tetragonal lanthanum iron platinum nitride La2FePtN (space group P4/mmm) by r2SCAN meta-GGA => volume 20.2 A^3/atom
monoclinic Li4Co3Mn(PO4)4 (space group Pm) by r2SCAN+U => volume 10.3 A^3/atom
Hg3Sb2I2 (space group P-1) by vdW-DF3-opt2 => volume 36.0 A^3/atom
orthorhombic potassium silver antimonide K2AgSb (space group Cmcm) by r2SCAN+rVV10 => volume 33.3 A^3/atom; vs expt.: K2AgSb (C2221): volume 33.97 Å³/atom (diffraction)
triclinic PdGeS4 (space group P-1) by PET-OMAD-S+D3(BJ) (machine-learned potential) => volume 17.6 A^3/atom
monoclinic cesium zinc iodide CsZn2I5 (space group C2) by HSE12+SOC => volume 44.7 A^3/atom
rhombohedral sodium scandium technetium oxide Na4Sc3TcO8 (space group R-3m) by r2SCAN meta-GGA => volume 11.4 A^3/atom
hexagonal yttrium cobalt boride Y2Co12B7 (space group P-6) by r2SCAN meta-GGA => volume 9.8 A^3/atom
LiMg2Ga (space group Fm-3m) by r2SCAN meta-GGA => volume 18.0 A^3/atom; vs expt.: volume 17.72 Å³/atom (diffraction)
tetragonal CaSiO3 (calcium metasilicate) (space group I4/mcm) by HSE06 hybrid DFT => volume 9.1 A^3/atom; vs expt.: CaSiO3 (P-1): volume 13.36 Å³/atom (diffraction)
vacancy-ordered double perovskite cesium hexabromostannate (space group Fm-3m) by PBEsol+D3(BJ)-ATM => volume 32.4 A^3/atom
titanium dioxide(B) (space group C2/m), ε_[010] = -0.5%, uniaxial by PET-MAD-S 1.6 (machine-learned potential) => volume 11.9 A^3/atom; vs expt.: unstrained TiO2 (P42/mnm): volume 10.40 Å³/atom (diffraction)
monoclinic Co-Pt-Pd compound Co2PtPd8 (space group C2/m) by EAM (force field) => volume 14.1 A^3/atom
monoclinic C7H4AgBrO3 (space group P21/c) by r2SCAN+rVV10 => volume 11.4 A^3/atom
orthorhombic Hf-Zr-Ga compound Hf2ZrGa3 (space group Cmmm), +1.5% equibiaxial strain in (001) by HSE06 hybrid DFT => volume 18.7 A^3/atom
ZB gallium arsenide by AM05 => volume 22.8 A^3/atom; vs expt.: volume 22.59 Å³/atom (diffraction)
Ni4Ag (space group C2/m) by r2SCAN+rVV10 => volume 11.8 A^3/atom
TlHoSiS4 (space group P21/m) by r2SCAN+rVV10 => volume 23.8 A^3/atom
monoclinic Sc2AsS (space group C2/m) by DFT (PBEsol) => volume 18.4 A^3/atom
monoclinic Y2ON (space group C2/c) by r2SCAN meta-GGA => volume 14.2 A^3/atom
cubic Zr-V-W compound ZrV4W (space group F-43m), pressure: 9 GPa by DFT (PBEsol) => volume 14.2 A^3/atom
monoclinic ZrGeO4 (zirconium germanate) (space group C2/m) by r2SCAN meta-GGA => volume 13.0 A^3/atom; vs expt.: ZrGeO4 (I41/a): volume 10.41 Å³/atom (diffraction)
orthorhombic Rb2SICl3Br2 (space group Fmm2) by DFT (PBEsol) => volume 30.3 A^3/atom
mitrofanovite Pt3Te4 (space group R-3m) by DFT-LDA => volume 23.0 A^3/atom; vs expt.: volume 23.21 Å³/atom (diffraction)